Calculations on ThAu2Si2 in I4/mmm with r2SCAN yield a density of 11.82 g/cm³, a cohesive energy of 5.00 eV/atom and a states at Fermi level of 0.29 per eV per atom.
With r²SCAN+rVV10, we obtain for K2PdS2 in Immm a density of 3.49 g/cm³, an energy above competing phases of -82 meV/atom and a cohesive energy of 3.57 eV/atom.
Calculations on Ce3Mn2Ru7Si6 in C222 with the learned potential PET-OMATPES, at its own relaxed structure and not DFT's yield a volume in a learned potential, at its own relaxed structure of 16.32 Å³ per atom, a formation energy in a learned potential, at its own relaxed structures of -0.717 eV per atom and an energy above rivals in a learned potential, at its own relaxed structures of 90 meV per atom.
Calculations on Ir (+1.2% [001] uniaxial strain) with PBE yield a volume of 14.6 Å³ per atom. As measured, unstrained Ir (Fm-3m) has a volume of 14.15 Å³/atom (diffraction).
With r2SCAN, we obtain for Ti4VN5 in I4/mmm a density of 5.52 g/cm³, an energy above competing phases of 15 meV/atom, a cohesive energy of 6.55 eV/atom and a states at Fermi level of 0.42 per eV per atom.
With r2SCAN, we obtain for Ti2GeN4 in Fd-3m a density of 5.08 g/cm³, a cohesive energy of 5.75 eV/atom and a states at Fermi level of 0.06 per eV per atom.
Calculations on Li2CaGeO4 in I-42m with HSE06 yield a calculated band gap of 6.18 eV.
With r2SCAN, we obtain for GeAs2Te4 in R-3m a net magnetic moment of 0.00 μB per atom.